Q: What does r²SCAN give for FeCo15Ni4 [P4/mmm]?
A: The V/N is 10.8 Å³ per atom.

Task: estimate the PBEsol result for Ru2VO6 [P4_2/mnm].
Answer: V/N 10.0 Å³ per atom

Task: estimate the rVV10 result for SnGeO3 [P2_1/c].
Answer: V/N 17.4 Å³ per atom

Task: estimate the r2SCAN+rVV10 result for CrRuO5 [P-1].
Answer: V/N 11.8 Å³ per atom

Q: What does vdW-DF-C09 give for wurtzite CdS [P63mc] (+2% uniaxial strain along [11-20])?
A: The V/N is 25.3 Å³ per atom.
Experiment gives unstrained CdS (P63mc) a volume of 25.12 Å³/atom (diffraction).

Task: estimate the WC result for Cu3Pt [I4/mmm].
Answer: V/N 12.4 Å³ per atom

Q: What does r²SCAN give for KScMo2O8 [P-3m1]?
A: The V/N is 17.4 Å³ per atom.

Q: What does r²SCAN give for YRhIn [Pnma]?
A: The V/N is 21.1 Å³ per atom.

Q: What does r²SCAN give for Mn2Au3Zn [Cmmm]?
A: The V/N is 16.2 Å³ per atom.

Task: estimate the r²SCAN result for LaYRh2B2N2 [P4mm].
Answer: V/N 13.4 Å³ per atom

Q: What does r²SCAN give for EuNpO3 [Pnma]?
A: The V/N is 15.6 Å³ per atom.

Task: estimate the WC result for LaGeAl [P-6m2].
Answer: V/N 23.0 Å³ per atom
Measurements on LaGeAl (I41md) find a volume of 23.23 Å³/atom (diffraction).

Q: What does r²SCAN give for Fe3Co5 [I4mm]?
A: The V/N is 11.3 Å³ per atom.

Q: What does r²SCAN give for Ag3CrS4 [I-42m]?
A: The V/N is 21.8 Å³ per atom.

Q: What does r2SCAN+rVV10 give for BaSrAg2Sb2 [P-3m1]?
A: The V/N is 29.5 Å³ per atom.

Q: What does r²SCAN give for NaAg8Al4 [I4/mmm]?
A: The V/N is 17.6 Å³ per atom.

Q: What does r²SCAN give for Lu4O4H3F [Pm]?
A: The V/N is 11.9 Å³ per atom.

Task: estimate the r²SCAN result for RbCuS [P6_3/mmc].
Answer: V/N 23.3 Å³ per atom

Q: What does HSE06 give for Cu4Zn3 [Immm] (pressure: 7.5 GPa)?
A: The V/N is 12.2 Å³ per atom.

Task: estimate the r2SCAN+rVV10 result for LaAsP4 [P2_1/m].
Answer: V/N 22.7 Å³ per atom

Task: estimate the r²SCAN result for Re2OsC [P-6m2].
Answer: V/N 12.2 Å³ per atom

Task: estimate the r²SCAN result for AgCuF6 [R-3].
Answer: V/N 12.5 Å³ per atom

Q: What does r²SCAN give for MnFeB [Ima2]?
A: The V/N is 9.4 Å³ per atom.

Q: What does PET-OMAD-S (machine-learned potential) give for RbCdInBr6 [P312]?
A: The V/N is 36.3 Å³ per atom.

Q: What does HSE06 give for CsLiHgTe2 [I-4m2]?
A: The V/N is 34.4 Å³ per atom.

Q: What does mBEEF give for Cs2PdSe2 [Immm]?
A: The V/N is 33.8 Å³ per atom.

Q: What does PBEsol give for AgPdSn [R-3m]?
A: The V/N is 19.7 Å³ per atom.

Task: estimate the BEEF-vdW result for La10CuAu [I4/mmm].
Answer: V/N 33.7 Å³ per atom

Q: What does r2SCAN+U give for Co2GeO3 [P-1]?
A: The V/N is 12.5 Å³ per atom.

Task: estimate the r2SCAN+rVV10 result for Y2Sc2ZrP3 [P-1].
Answer: V/N 22.5 Å³ per atom

Task: estimate the r²SCAN result for Bi3RhZrIr3O14 [C2/m].
Answer: V/N 12.1 Å³ per atom

Task: estimate the r²SCAN result for HgBeS2 [Cm].
Answer: V/N 19.3 Å³ per atom